Formula	Symmetry	Case	Method	Remark	Atomic volume [Å³ per atom]	measured
HfTi3O8	Immm	-0.8% uniaxial strain along [100]	PET-MAD-S 1.6 (machine-learned potential)	-	10.9	-
C13H14BrNO	P-1, No. 2	-	r2SCAN+rVV10	-	9.5	-
C6HBr2N3O6	C2, No. 5	3 GPa	r2SCAN+rVV10	-	12.0	C6HBr2N3O6 (C2) at ambient pressure: volume 14.61 Å³/atom (296 K, diffraction)
YZr2Se4	P2/m, No. 10	-	GFN1-xTB (tight binding)	doubtful: it relaxed to a cell whose proportions differ from the given one's by over 8%	26.0	-
ZnCu6Si	P-6m2, No. 187	-	r²SCAN	-	11.7	-
In2Te5	I4/m, No. 87	-	r2SCAN+rVV10	-	34.5	In2Te5 (C2/c): volume 35.19 Å³/atom (diffraction)
EuCs4Cl6	R-3c, No. 167	-	r2SCAN+rVV10	-	37.0	-
Re6CoPd	P-6m2	-	r²SCAN	-	14.0	-